Calculated properties

| Crystal | Space group | Case | Functional | Remark | Result | observed |
|---|---|---|---|---|---|---|
| ordered Hf0.5Zr0.5O2 | Pc, No. 7 | Al_Zr, chemically ordered alloy | HSE06 hybrid DFT | the host may rearrange around Al_Zr(+1); shallow levels aren't counted | maximum stable defect charge q 1 e | - |
| crednerite CuMnO2 | - | - | AM05 | - | shear modulus of a randomly oriented polycrystal 40.3 GPa; Young's modulus (isotropic average) 108 GPa; effective isotropic Poisson ratio 0.345; c11 106 GPa; c12 57.5 GPa; c13 83.2 GPa | - |
| barium vanadium oxide Ba3VO6 | Cmc21, No. 36 | - | r2SCAN meta-GGA | - | distance to the convex hull 99 meV atom⁻¹; energy of cohesion 5.59 eV per atom; density 4.69 g cm⁻³ | - |
| intermetallic La3Pd7Ag2 | R-3m, No. 166 | - | r2SCAN meta-GGA | - | energy width ΔE of the hyperbolic window 0.00 eV; average imaginary part of the interband relative permittivity (800–2500 nm) 39 | - |
| CdZnTe2(001) [P-4m2] [zincblende (100)] covered by MgO(100) [Fm-3m] | - | - | r2SCAN+rVV10 with HSE06 band edges | - | VBO (film − the substrate) -2.24 eV; CBO (film − the substrate) 2.92 eV | - |
| rubidium cerium sulfide RbCeS2 | R-3m, No. 166 | - | r2SCAN meta-GGA | - | V/N 30.0 Å^3/atom | volume 29.77 Å³/atom (293 K, diffraction) |
| zinc nickel iron oxide Zn3Ni5Fe16O32 | P1, No. 1 | - | r2SCAN+U | - | distance to the convex hull 9 meV atom⁻¹; density 5.32 g cm⁻³ | - |
| C18H18Eu2N2O22 | P-1 | - | r2SCAN+rVV10 | - | distance to the convex hull 115 meV atom⁻¹; energy of cohesion 5.16 eV per atom; density 2.52 g cm⁻³ | - |